We ran r2SCAN on Al$_{3}$Ni$_{12}$Zr in #123 and found that its μ_0M_s is 0.15 T and its degree of spin polarisation at the Fermi energy is -71 %.
We ran HSE06 on AlInS$_{4}$Zn in #82 (+3% (100) biaxial strain) and found that its calculated energy gap is 3.13 eV.
We ran r2SCAN+U on Fe$_{8}$O$_{12}$Si in #11 and found that its magnetization M is 0.00 μ_B/atom.
We ran r2SCAN on Ga$_{2}$GeS in #122 and found that its effective mass of conduction electrons within the a–b plane is 0.097 m₀ and its conduction-band effective mass along c is 0.090 m₀.
We ran r2SCAN+SOC on negative charge carriers (e⁻) in titanite-type CaGe$_{2}$O$_{5}$ in #15 and found that its thermopower at room temperature for a doping level of 1e+18 cm⁻³ is -361 uV/K, its thermopower at room temperature for a doping level of 1e+19 cm⁻³ is -175 uV/K and its thermopower at room temperature for a doping level of 1e+20 cm⁻³ is -51 uV/K.
When HgMn3Cl8 in R-3m is calculated with r2SCAN+U+rVV10, the mean Bader effective charge Q$_{B}$ of Hg is 0.95 e, the mean Bader effective charge Q$_{B}$ of Mn is 1.45 e and the mean Bader effective charge Q$_{B}$ of Cl is -0.66 e.
We ran r2SCAN+rVV10 on Tl2RuCl6 in I4/mmm and found that its VB1–VB2 splitting in the spin channel of the VBM is 0.49 eV.
When Ti3Ru4Si in R-3m is calculated with HSE06, the calculated energy gap is 0.48 eV.
When the neutral Ir vacancy in Bi$_{3}$IrO$_{7}$ in #63 (Ir-rich conditions) is calculated with r2SCAN (remark: Another defect let the crystal relax to a form that is 6 meV per atom lower, so the crystal may be unstable, though in a metal so small a gain may come from the sampling of k-points), the unrelaxed defect formation energy is 8.36 eV.
When CPbSc$_{3}$ in #221 is calculated with r2SCAN, the elastic shear modulus is 83.6 GPa, the elastic modulus is 198 GPa, the Poisson's ratio ν is 0.18, the D$_{calc}$ is 6.26 g/cm^3, the bulk modulus (K) is 104 GPa and the A^U is 0.02.
We ran r2SCAN on HfAuIn in F-43m and found that its hole Fröhlich polaron binding energy is 5 meV and its electron polaron binding energy (Fröhlich model) is 3 meV.
We ran r2SCAN+rVV10 on C$_{4}$H$_{4}$CoN$_{2}$O$_{6}$V$_{2}$ in #15 and found that its electron DOS effective mass is 7.3 m₀, its effective conduction band density of states (300 K) is 4.9e+20 cm^-3, its energy separation to the next conduction band of the same spin is 0.21 eV, its effective hole mass is 7.4 m₀, its effective hole mass for density of states calculations is 7.2 m₀ and its effective density of states in the valence band at room temperature is 4.8e+20 cm^-3.
When KNaPaI6 in P-31c is calculated with r2SCAN+rVV10, the absolute value of the spin moment μ$_{S}$ at the Pa site (SOC included) is 0.96 μ_B and the total spin magnetic moment with spin-orbit coupling is 0.94 μB per formula unit.
We ran HSE06+SOC on p-type carriers in perovskite CaHfS$_{3}$ and found that its maximum power factor divided by relaxation time at room temperature with a Seebeck coefficient magnitude of at least 100 μV/K is 4.1 ×10¹⁰ W/(m K² s) and its maximum power factor divided by relaxation time at 600 K with a Seebeck coefficient magnitude of at least 100 μV/K is 20 ×10¹⁰ W/(m K² s).
When the (101) surface of Hf4InSn in P4/mcc (8.6 Å film) is calculated with r2SCAN, the average DOS within approximately ±0.2 eV of the Fermi level is 0.746 states/eV per atom.
We ran r2SCAN on BaSi2O5 in C2/c and found that its electron DOS mass is 0.48 m₀, its density of states effective mass of holes m$_{dh}$ is 6.22 m₀, its minimum energy separation to the next conduction band for states near the CBM is 0.72 eV, its minimum directional electron effective mass is 0.48 m₀, its heaviest principal electron mass is 0.51 m₀ and its splitting between the spin-up and spin-down conduction band minima is 0.00 eV.
We ran r2SCAN on Al$_{5}$Ir$_{6}$Sc in #71 and found that its C11 is 403 GPa, its C12 is 174 GPa, its C13 is 136 GPa, its C22 is 358 GPa, its C23 is 170 GPa and its C33 is 409 GPa.
When W replacing Sc in GaPtSc in #189 (16.7% W doping) is calculated with r2SCAN, the lattice constant a is 7.206 Å, the unit-cell edge length c is 3.388 Å, the ⟨d$_{NN}$⟩ (dopant site, 11-fold coordination) is 2.855 Å and the volume change per atom is -1.996 %.
When C$_{4}$H$_{8}$Cl$_{2}$N$_{8}$Zn in #14 is calculated with r2SCAN+D3(BJ), the average volume per atom is 11.5 Å^3/atom. In experiments on it, the volume is 12.12 Å³/atom (293 K, diffraction).
We ran EAM (force field) on AgCoCuNi in #25 and found that its bulk modulus is 127 GPa.
We ran r2SCAN on Al$_{2}$PdSc in #63 and found that its Pd quadrupolar coupling constant C$_{Q}$ (absolute value) is 64.7 MHz, its highest zero-field quadrupole resonance frequency of the Pd nuclei is 18.9 MHz, its electric field gradient V$_{zz}$ at Al is 1.39 ×10²¹ V/m², its EFG asymmetry (Al) is 0.21, its Al quadrupolar coupling constant C$_{Q}$ (absolute value) is 4.93 MHz and its highest zero-field quadrupole resonance frequency of the Al nuclei is 1.47 MHz.
When a nanosheet of ordered W$_{0.5}$Mo$_{0.5}$S$_{1.5}$Te$_{0.5}$ (strained +1.6% along both in-plane axes) is calculated with r2SCAN, the orientationally averaged effective hole mass (harmonic average) is 2.002 m₀, the E(ε) − E(0) is 7.250 meV/atom and the average in-plane stress (tensile positive) is 2.394 N/m.
When H$_{3}$LiO$_{6}$Se$_{2}$ in #7 is calculated with PBE0, the lattice constant a is 5.486 Å, the b-axis length is 8.443 Å, the unit-cell edge length c is 7.113 Å and the lattice angle β is 123.04 degrees.
When CoRuSi$_{2}$Zr in #119 is calculated with r2SCAN, the ε″ (interband, 0.5 eV) is 48, the ε″ (interband, 0.75 eV) is 33, the ε″ (interband, 1 eV) is 20, the ε″ (interband, 1.25 eV) is 23, the ε″ (interband, 1.5 eV) is 21 and the ε″ (interband, 2 eV) is 16.
When the (111) facet of CoCuF$_{4}$ in #65 (top layer 2 F, then CuCo, from the bulk band edges) is calculated with r2SCAN+U, the conduction band minimum below the vacuum level is 6.17 eV.
We ran HSE06 on pyrochlore KO$_{6}$Os$_{2}$ and found that its E$_{form}$ is -1.08 eV atom⁻¹.
We ran PBEsol on Au$_{5}$FePdPt in #25 (remark: not the ground state) and found that its average DOS within approximately ±0.2 eV of the Fermi level is 0.834 states/eV per atom, its spin polarization near the Fermi level is -57.97 %, its G$_{VRH}$ is 30.03 GPa, its Young's modulus (Voigt–Reuss–Hill average) is 85.55 GPa, its largest on-site spin moment is 3.198 μ_B and its VRH Poisson's ratio is 0.424.
We ran r2SCAN on BaIn$_{5}$Y$_{4}$ in #123 and found that its ε″ (interband, 3 eV) is 11 and its ε″ (interband, 5 eV) is 5.6.
We ran r2SCAN+rVV10 on Th6RuTe2 in P-62m and found that its DOS at E$_{F}$ is 1.02 per eV per atom.
We ran r2SCAN on Fe$_{2}$NbRu in #216 and found that its ε″ (interband, 3 eV) is 22 and its ε″ (interband, 5 eV) is 11.
We ran HSE06+SOC on p-type carriers in high-temperature hexagonal Al$_{2}$BaO$_{4}$ and found that its thermopower at room temperature for a doping level of 1e+18 cm⁻³ is 782 uV/K, its thermopower at room temperature for a doping level of 1e+19 cm⁻³ is 584 uV/K, its thermopower at room temperature for a doping level of 1e+20 cm⁻³ is 386 uV/K and its thermopower at room temperature for a doping level of 1e+21 cm⁻³ is 189 uV/K.
When the (011) facet of PS$_{2}$ScSe$_{2}$ in #2 (top layer Se, then S, P and Sc, from the bulk band edges) is calculated with r2SCAN+rVV10, the surface IP is 6.57 eV.